First-principles data

[a study of an altermagnet's splitting in HSE06 (with r²SCAN's k-mesh correction)] orthorhombic BiCrO₃ (remark: from a coarse k-mesh): HSE06 mean altermagnetic band splitting = 0.045 eV
[GGA-PBEsol] A15 V₃Ge [#223], constrained to the V₃Si lattice: near-Fermi-level density of states (DOS, window half-width ≈ 0.2 eV) = 1.470 states/eV per atom, largest local spin magnetic moment μ_spin = 0.000 μB
[MACE-MPA-0 (machine-learned potential)] CuAl₅ [#10]: ΔEf = 0.0 eV atom⁻¹
[GGA-PBE] MnFeCo₂P₂ [#31]: density = 7.26 g/cm3, formation energy with respect to competing phases = 3 meV/atom, cohesive energy per atom = 4.90 eV atom⁻¹, density of states at the Fermi level = 0.26 per eV per atom
[r²SCAN] Sm3NiAl3Ge2 [P-62m]: shear elastic modulus = 56.4 GPa, Young's modulus E = 140 GPa
[GGA-PBE] Ba₂LuUO₆ [#14]: volume per atom = 16 Å3/atom
[GGA-PBE] alpha-Ga2O3 [R-3c], (0001) surface, 9.1 Å film: surface electron affinity χ = 4.2 eV; vs experimental value: Ga2O3 (C2/m): surface electron affinity = 4 eV
[GGA-PBEsol] rock-salt PbSe [#225], ε_biax = -0.5% in the (111) plane: volume per atom = 28 Å3/atom; vs experimental value: unstrained PbSe (Fm-3m): volume = 28.67 Å³/atom (298 K, diffraction)
[GGA-PBEsol] GaAl3N4 [P3m1], +0.8% uniaxial strain along [0001]: εs = 9
[GGA-PBEsol] ZnSi₅P₄ [#87], wavelength: 532, thickness: 10: minimum principal-axis plasma energy ħω_p,min = 6.04 eV, optical reflectivity at a wavelength of 532 nm = 76 %, negative of the ratio of the real to the imaginary part of the permittivity at 532 nm = 0.74, CIELAB lightness = 90, a* (+ red, − green) = -2, b* (yellowness/blueness) = 2
[r²SCAN+rVV10] CuO [P42/m]: ΔEf = -0.8 eV atom⁻¹; vs experimental value: CuO (C2/c): formation enthalpy = -157 kJ/mol (298 K)
[GGA-PBEsol] rock-salt CdTe [#225] (remark: without LO-TO splitting): highest Γ-point phonon frequency = 86 cm^-1; vs experimental value: CdTe (F-43m): highest zone-centre phonon = 141 cm⁻¹ (Raman scattering)
[r²SCAN] Rb₂K₂BeAs₂ [#166]: density = 2.66 g/cm3, formation energy with respect to competing phases = 7 meV/atom, cohesive energy per atom = 2.36 eV atom⁻¹
[GGA-PBEsol] NbNiSi [#216], ε_biax = -1.5% in the (111) plane: calculated bandgap = 0.0 eV
[PBEsol, from the optical spectrum] CaMg₃Pd₂ [#191], wavelength: 532, thickness: 10: plasma frequency ωp of the free electrons = 5.75 eV
[r²SCAN+rVV10] TlScS₂ [#164]: calculated bandgap = 0.3 eV; vs experimental value: TlScS2 (P63/mmc): band gap = 1.51 eV (optical)